formula, symmetry, theory, result, lab value
lithium disilicate, "Ccc2, no. 37", DFT (r2SCAN), calculated least direct gap 6.05 eV, -
Ac2AsH3, C2/m, hybrid DFT (HSE06), calculated least direct gap 1.91 eV; calculated band gap with spin-orbit coupling 1.73 eV; calculated least direct gap with spin-orbit coupling 1.88 eV, -
La3AlO6, "Cmc21, no. 36", hybrid DFT (HSE06), calculated least direct gap 5.85 eV, -
antifluorite magnesium plumbide, -, r²SCANh, calculated least direct gap 1.03 eV, -
NiPd3S4, "P42/m, no. 84", hybrid DFT (HSE06), calculated least direct gap 1.36 eV; calculated band gap with spin-orbit coupling 1.05 eV, -
Na3UI2Cl6, "C2/m, no. 12", hybrid DFT (HSE06), calculated least direct gap 1.75 eV, -
Pb3Bi2Po2S4, "R-3m, no. 166", HSE06+D3, calculated least direct gap 0.48 eV; calculated band gap with spin-orbit coupling 0.00 eV; density 8.62 g/cm³; energy above competing phases 3 meV/atom, -
Na2CrF5, "C2/c, no. 15", hybrid DFT (HSE06), calculated least direct gap 4.94 eV, -
double perovskite Ba2ScSbO6, -, GW (G0W0 from r²SCAN), calculated least direct gap 6.07 eV; quasiparticle weight at valence top 0.77; quasiparticle weight at conduction bottom 0.82; calculated band gap with spin-orbit coupling 6.07 eV; calculated least direct gap with spin-orbit coupling 6.07 eV, "band gap 4.2 eV (powder, diffuse reflectance)"
CsAlP2Se2S5, "C2, no. 5", hybrid DFT (HSE06), calculated least direct gap 3.05 eV; calculated band gap with spin-orbit coupling 3.03 eV, -
As4O6, P63/mmc, hybrid DFT (HSE06), calculated least direct gap 5.17 eV, "As4O6 (monoclinic, P21/c): band gap 4.0 eV"
Cu3Ti3NbO12, "R-3, no. 148", hybrid DFT (HSE06), calculated least direct gap 1.23 eV, -
C20H38N2O8, "P-1, no. 2", r²SCAN+rVV10, calculated least direct gap 5.22 eV, -
In6Br5Cl, Immm, hybrid DFT (HSE06), calculated least direct gap 1.43 eV; calculated band gap with spin-orbit coupling 1.33 eV, -
C4H14CaN2O7, "P-1, no. 2", r²SCAN+rVV10, calculated least direct gap 5.25 eV, -
K2MgHfS4, "P2/m, no. 10", hybrid DFT (HSE06), calculated least direct gap 2.34 eV; calculated band gap with spin-orbit coupling 2.30 eV; calculated least direct gap with spin-orbit coupling 2.30 eV, -